Computed values

When Fe$_4$BP (P4/mcc) is calculated with DFT-r2SCAN, the density is 7.07 g/cm³, the signed distance to the hull of all other phases (positive above) is 154 meV atom⁻¹, the cohesive energy (E$_{coh}$) is 4.84 eV atom⁻¹ and the total density of states (TDOS) at E$_F$ is 0.75 per eV per atom.
We ran r²SCAN+rVV10 on BaPb2S3 (C2/m) and found that its averaged effective mass of the heavier carrier type (electron or hole) is 0.35 m_e.
When CuScSi (P6$_3$/mmc) is calculated with DFT-r2SCAN, the cell volume per atom is 15.9 Å³ per atom.
When a 2D slab of MoO$_3$-II (1 layer) is calculated with rev-vdW-DF2, the cleaving energy is 0.28 J m-2.
We ran DFT-PBE on ordered Sc$_{0.25}$In$_{0.5}$Ga$_{0.25}$N (P3m1) (at 5 GPa) (remark: doubtful) and found that its static dielectric constant κ is 12.8.
When CaSrNF (R3m) is calculated with DFT-HSE06, the computed band-gap energy is 2.85 eV.
We ran DFT-PBEsol on Na2CuO2 (I4/mmm) and found that its density is 3.386 g/cm³, its avg. NN distance r$_{NN}$ is 1.986 Å, its unit-cell parameter a is 3.366 Å, its c is 12.25 Å and its mean distance between the copper site and the 2 closest atoms is 1.733 Å.
When MoYO$_3$ (R3c) is calculated with r²SCAN+U, the computed direct band gap is 3.66 eV.
When Ba3IrBr3 (Pm-3m) is calculated with r²SCAN+rVV10, the total magnetic moment per atom is 0.00 μ_B/atom.
When full-Heusler BiAuSr$_2$ is calculated with DFT-HSE06, the computed direct band gap is 0.67 eV.
When D019 MoRh3 (P63/mmc) is calculated with DFT-r2SCAN, the cell volume per atom is 14.0 Å³ per atom. As measured, MoRh3 (P63/mmc) has a volume of 14.02 Å³/atom (diffraction).
We ran r²SCAN+rVV10 on TaO$_2$F (Pmma) and found that its computed direct band gap is 3.30 eV. Experimentally, TaO2F (perovskite-type with empty A site, Pm-3m) has a band gap of 4.1 eV (powder, diffuse reflectance).